Simulation summary

KLaHgSe3 (Cmcm) | r2SCAN+rVV10 | formation enthalpy -1.47 eV/atom
Sc3FeAl3Si2 (P-62m) | DFT (r2SCAN) | average volume per atom 16.6 Å^3/atom
Na2Mg2O3 (P2_1/c) | DFT (r2SCAN) | modulus of the magnesium nuclear quadrupole coupling e²Qq/h 8.36 MHz | max. NQR freq. (Mg) 2.41 MHz
CsBeF3 (Pnma) | r2SCAN+rVV10 | net spin moment 0.00 μB per atom
ScAlN2 (R-3m), at 7.5 GPa | PET-OMAD-S (machine-learned potential) | average volume per atom 9.4 Å^3/atom
rock-salt SrO (Fm-3m), +2.4% biaxial strain in (110), no Poisson relaxation | HSE06+BSE | Eb^exc of the direct-exciton ground state 0.461 eV | index of refraction at 589 nm (excitons included) 2.085; vs experiment: unstrained SrO (rock-salt, Fm-3m): refractive index = 1.87 (at 589 nm)
Ra2ZnN2 (I4/mmm) | DFT (r2SCAN) | formation enthalpy -0.45 eV/atom
LiMnSnO4 (Imma) | r2SCAN+U | elastic shear modulus 62 GPa | Young's modulus 157 GPa
Li2CaHfF8 (I-4) | DFT (r2SCAN) | vibrational free energy F_vib at T = 50 K 57 meV per atom | vibrational free energy F_vib at T = 100 K 55 meV per atom | vibrational free energy F_vib at T = 200 K 46 meV per atom | vibrational free energy F_vib at T = 298 K 28 meV per atom | vibrational free energy F_vib at T = 600 K -64 meV per atom | vibrational free energy F_vib at T = 1000 K -244 meV per atom
famatinite-type Cu3SbSe4 | BLYP | lattice parameter a 5.861 Å | lattice parameter c 11.684 Å; vs experiment: a = 5.654, c = 11.256 Å (298 K)
Mg2ScNbN4 (P2/m), conduction electrons | HSE06 + spin-orbit coupling | peak thermoelectric power factor per relaxation time at 600 K for a thermopower magnitude of 100 μV/K or more 10 ×10¹⁰ W/(m K² s) | peak thermoelectric power factor per relaxation time at 900 K for a thermopower magnitude of 100 μV/K or more 22 ×10¹⁰ W/(m K² s)
CaYAgSe2S (Cmcm) | DFT (r2SCAN) | bulk modulus 55 GPa
Na2PtC6N6 (P-31m) | hybrid DFT (HSE06) | average volume per atom 17.4 Å^3/atom
ordered LaCN2Br0.5Cl0.5 (P-1), (2+2) SL | DFT (PBEsol) (remark: doubtful) | conduction-band effective mass 1.86 m_0
α-ZnP2 (P4_32_12) | hybrid DFT (HSE06) | high-frequency dielectric constant ε∞ 8.29 | n 2.88 | n_max − n_min 0.117 | normal-incidence reflectivity from ε∞ 0.235 | electronic polarizability volume 9.97 Å³ per formula unit; vs experiment: refractive index = 3.28 (single crystal, at 632.8 nm, in the basal plane, 293 K)
ScAgCd2 (Fm-3m), (111) in-plane biaxial strain of +0.8% | HSEsol | lowest optical phonon frequency at Γ (imaginary shown as negative) 104.3 cm^-1